Simulation summary

Task: estimate the WC result for BeCN2 (I-42d) (+1.5% biaxial strain in the (001) plane).
Answer: computed band gap 4.54 eV

Q: What does MACE-MPA-0 (machine-learned potential) give for As3Ga5InP3 (P3m1) (on the lattice of InGa5P3Sb3) (remark: without LO-TO splitting)?
A: The top optical phonon is 291 cm-1.

Q: What does r2SCAN+rVV10 give for Ge2SiS4 (P21/c)?
A: The mean Bader charge (Ge) is 0.93 e, the mean Bader charge (Si) is 2.70 e and the mean Bader charge (S) is -1.14 e.

Q: What does r2SCAN give for Ag8Sc3 (C2/m)?
A: The interband ε2 (0.5 eV) is 53, the interband ε2 (0.75 eV) is 49, the interband ε2 (1 eV) is 35, the interband ε2 (1.25 eV) is 24, the interband ε2 (1.5 eV) is 20 and the interband ε2 (2 eV) is 15.

Task: estimate the r2SCAN result for Ru3Sb2Zr2 (R3m) (at 300 K).
Answer: frequency below which heat is carried (50%) 89 cm-1 and frequency below which heat is carried (90%) 170 cm-1

Task: estimate the r2SCAN result for a random solid solution of CoFeMnAl (Fm-3m) (remark: The cell didn't keep the structure that is given, since it was strained by 4%, so its values are those of a distorted form).
Answer: mixing energy 22.8 meV/atom, interaction parameter 0.182 eV per shared site, net spin moment 1.70 μB/atom, density 6.66 g/cm³ and volume above Vegard's law 1.2 %

Q: What does LDA give for SnPb6GeSe8 (Cm)?
A: The computed band gap is 0.18 eV.

Q: What does r2SCAN give for Au2HoSi2 (I4/mmm)?
A: The wavelength (dip in reflectance) is 630 nm and the reflectance (dip in reflectance) is 47 %.

Q: What does r2SCAN give for Cu6F11MgO (P1)?
A: The nearest neighbours (Cu–O) is 1.81 Å, the nearest neighbours (Cu–F) is 1.89 Å and the nearest neighbours (Mg–F) is 1.92 Å.

Q: What does PBEsol give for BaCu4As2 (Cmmm) (at 15 GPa)?
A: The lowest optical phonon at the zone centre (negative if imaginary) is 49.88 cm⁻¹.

Task: estimate the r2SCAN+SOC result for Cu2ZnSnTe3Se (Cm) (remark: The undoped crystal's own electrons and holes change the coefficient by 10 μV/K or more up to 10²⁰ per cm³ at 300 K, up to 10²⁰ at 600 K and up to 10²⁰ at 900 K, and the second set's often at heavier doping and lower temperature too. Those values, of which some even have their sign reversed, hang on the overlap, and on giving electrons and holes the same relaxation time. r2SCAN can close a real gap. HSE06 gives these bands a gap of 0.27 eV).
Answer: undoped Seebeck coefficient with scattering by density of states (300 K) -64 μV/K, undoped Seebeck coefficient with scattering by density of states (600 K) -58 μV/K and undoped Seebeck coefficient with scattering by density of states (900 K) -49 μV/K

Q: What does r2SCAN give for Nd4Cu2O7 (C2/m) (remark: 4f levels left out)?
A: The computed band gap is 1.94 eV.

Q: What does r2SCAN give for calcium selenate (CaSeO4) (Cmce)?
A: The field gradient Vzz (Ca) is 1.47 ×10²¹ V/m², the field gradient's asymmetry (Ca) is 0.37, the quadrupole coupling size (Ca) is 1.45 MHz, the highest NQR line (Ca) is 0.306 MHz, the field gradient Vzz (Se) is -0.87 ×10²¹ V/m² and the field gradient's asymmetry (Se) is 0.08.

Task: estimate the optB88-vdW result for the (100) surface of Ge (P43212) (8.9 Å film, hydrogen-capped).
Answer: surface electron affinity 3.95 eV

Q: What does r2SCAN give for ordered K1.5Na0.5WO4 (C2/c)?
A: The highest phonon frequency is 951 cm-1, the mean phonon frequency is 308 cm-1, the Debye temperature of the mean phonon frequency is 591 K, the widest phonon gap is 461 cm-1, the zero point energy is 57.3 meV/atom and the isochoric specific heat at 298 K is 0.440 J/(g K).

Q: What does r2SCAN give for C4Nb4Ta (I4/m)?
A: The density of states within about 0.2 eV of the Fermi level is 0.333 states/eV per atom.

Q: What does r2SCAN give for D019 Ti3Ga (P63/mmc) (no spin)?
A: The volume is 16.2 Å³/atom.
Experiment gives Ti3Ga (P63/mmc) a volume of 16.54 Å³/atom (diffraction).

Task: estimate the r2SCAN+U+rVV10 result for Cl6MnNa2 (R-3).
Answer: nearest neighbours (Mn–Cl) 2.30 Å and nearest neighbours (Na–Cl) 2.76 Å

Q: What does r2SCAN give for ordered Y2CTe0.5Se0.5 (P-6m2)?
A: The interband ε2 (3 eV) is 4.8 and the interband ε2 (5 eV) is 8.6.

Task: estimate the Boltzmann equation in r2SCAN result for niobium phosphide (NbP) (I41md) (remark: without scattering by electrons; metallic, and in good metals electrons carry most of the heat; the lattice part leaves out scattering by electrons, so may be too high).
Answer: ratio of the best direction's lattice thermal conductivity to the worst's at 300 K by the Boltzmann equation in r2SCAN 1.49, lattice thermal conductivity in its worst direction at 300 K by the Boltzmann equation in r2SCAN 38.80 W/(m K) and mean lattice thermal conductivity in r2SCAN at 300 K 51.4 W/(m K)

Task: estimate the r2SCAN result for B2Co2Sr (I4/mmm).
Answer: plasma frequency 2.60 eV, rms Fermi velocity 4.11 ×10⁵ m/s, resistivity times mean free path 31.2 ×10⁻¹⁶ Ω m², lowest plasma frequency 2.01 eV, highest plasma frequency 2.86 eV and resistivity times mean free path along best axis 26.3 ×10⁻¹⁶ Ω m²

Task: estimate the r2SCAN result for cubic strontium stannate (Pm-3m) (metal: Li).
Answer: reduction limit against Li 1.44 V and capacity for Li of the first step of reduction 70 mAh/g

Q: What does r2SCAN give for O12PRbS2Sb2 (P-1)?
A: The electrons per atom (filled shells, Rb 4p) is 6.0, the band centre from the valence band top (filled shells, Rb 4p) is -8.33 eV, the electrons per atom (filled shells, Sb 5s) is 1.7, the band centre from the valence band top (filled shells, Sb 5s) is -5.62 eV, the electrons per atom (filled shells, Sb 5p) is 1.4 and the band centre from the valence band top (filled shells, Sb 5p) is -4.61 eV.

Q: What does r2SCAN+rVV10 give for Pnma LaInO3(100) on P42/mnm SnO2(100)?
A: The work of separation is 2.13 J/m², the shortest distance across is 2.03 Å and the interface dipole is -2.23 eV.